Calculated properties

Task: estimate the r2SCAN+rVV10 result for Ag (100) [Fm3̄m] on a Ba₂In₂O₅ (100) [Ima2] substrate (remark: this method failed a lab check: work of separation).
Answer: separation work 0.98 J m-2

Task: estimate the hybrid DFT (HSE06) result for RbBa2Cl5 (space group Immm).
Answer: computed band gap E_g 5.77 eV

Q: What does HSE06 + spin-orbit coupling give for electrons in the conduction band of Ga₂BaH₂ (space group P3̄m1, No. 164)?
A: The (S²σ/τ)_max at T = 300 K is 4.7 ×10¹⁰ W/(m K² s), the (S²σ/τ)_max at T = 600 K is 18 ×10¹⁰ W/(m K² s) and the (S²σ/τ)_max at T = 900 K is 38 ×10¹⁰ W/(m K² s).

Task: estimate the PET-OMat-S+D3(BJ) (machine-learned potential) result for VSbO₅ (space group P4/nmm, No. 129).
Answer: lowest zone-center optical phonon frequency (negative if imaginary) -82.96 cm-1

Q: What does DFT (r2SCAN) give for Au₄PdBa₅ (space group P4/mmm, No. 123)?
A: The D(E_F) is 0.74 per eV per atom.

Q: What does hybrid DFT (HSE06) give for a vanadium-for-Zn substitution in Zn₄CdTe₄Se (space group Imm2, No. 44) (Wyck. 4d, x/a = 0, y/b = 0.4, z/c = 0.03)?
A: The (0/1+) CTL above the VBM is 0.67 eV and the (0/1+) CTL below the CBM is 1.36 eV.

Task: estimate the r2SCAN + spin-orbit coupling result for valence-band holes in TiP-type HfAs (remark: The undoped crystal's own electrons and holes change the coefficient by 10 μV/K or more up to 10²¹ per cm³ at 300 K, up to 10²¹ at 600 K and up to 10²¹ at 900 K, and the second set's often at heavier doping and lower temperature too. Those values, of which some even have their sign reversed, hang on the overlap, and on giving electrons and holes the same relaxation time. r2SCAN can close a real gap. HSE06 gives these bands no gap).
Answer: Seebeck coefficient S at T = 900 K and doping concentration 1e+18 cm⁻³ -26 μV K⁻¹, Seebeck coefficient S at T = 900 K and doping concentration 1e+19 cm⁻³ -26 μV K⁻¹ and Seebeck coefficient S at T = 900 K and doping concentration 1e+20 cm⁻³ -24 μV K⁻¹

Q: What does r2SCAN with HSE06 band edges give for a Fe-for-Al substitution in Al₂Ca₃O₆ (space group I4/mmm, No. 139)?
A: The zero-phonon line energy E_ZPL for capture of a hole by the defect with charge -1 is 2.79 eV, the reorganisation energy λ for hole capture by a centre of charge -1 is 1.25 eV, the mean energy of the phonons coupled to hole capture by a centre of charge -1 is 62 meV, the lower bound on the electron–phonon coupling strength (Huang–Rhys S) for hole capture at defect charge -1 is 20.2, the classical barrier for nonradiative hole capture in charge state -1 is 0.47 eV and the peak photon energy emitted if hole capture by the -1 charge state is radiative is 1.54 eV.

Task: estimate the HSE12s result for Y2VPt3 (space group R-3m).
Answer: electronic density of states near the Fermi level (within about 0.2 eV) 0.400 states/eV per atom, spin polarisation near the Fermi level 41.76 % and maximum atom-resolved spin moment 2.468 Bohr magnetons

Q: What does r2SCAN0 give for rock-salt RbF (space group Fm3̄m, No. 225)?
A: The G_iso is 14.6 GPa, the tensile modulus (isotropic) is 37.8 GPa, the orientation-averaged Poisson's ratio is 0.298, the elastic modulus C11 is 66.4 GPa, the elastic modulus C12 is 13.7 GPa and the elastic modulus C13 is 13.7 GPa.
In the lab, it shows a shear modulus of 12.7 GPa (single crystal, Voigt-Reuss-Hill average of single-crystal constants), a Young's modulus of 33.35 GPa (NaCl structure, polycrystal, 298 K, Voigt-Reuss-Hill average of single-crystal constants, from single-crystal elastic constants), a Poisson's ratio of 0.299 (rock salt, 295 K, Hill average of single-crystal constants, ultrasonic pulse), a C11 of 57 GPa (rock salt, single crystal) and a C12 of 12.5 GPa (rock salt, single crystal).

Task: estimate the r2SCAN+rVV10 result for Tl2Hg3Te4 (space group C2/c).
Answer: ⟨q_Bader⟩(Tl) 0.46 e, ⟨q_Bader⟩(Hg) 0.12 e and ⟨q_Bader⟩(Te) -0.32 e

Q: What does DFT (r2SCAN) give for ScZnCsS₃ (space group Cmcm, No. 63)?
A: The magnetic moment per atom is 0.00 μB per atom.

Task: estimate the hybrid DFT (HSE06) result for the (001) surface of MgZnSi2As4 (space group I-4) (ending in half a plane of MgSi over 2 As, from the bulk band edges).
Answer: valence band maximum below the vacuum level 4.70 eV

Q: What does r2SCAN+U give for CuSrBaO₃ (space group C2/m, No. 12)?
A: The Bader volume averaged over Ba sites is 23.2 Å^3, the Bader volume averaged over Sr sites is 16.4 Å^3, the Bader volume averaged over Cu sites is 12.4 Å^3 and the Bader volume averaged over O sites is 14.1 Å^3.

Task: estimate the DFT (r2SCAN) result for Co₅WTi₄ (space group P4/mmm, No. 123).
Answer: magnetic moment per atom 0.61 μB per atom

Task: estimate the DFT (r2SCAN) result for AlZn₄Cu₃ (space group C2/m, No. 12).
Answer: worst-axis ρ_0λ 11.0 ×10⁻¹⁶ Ω m²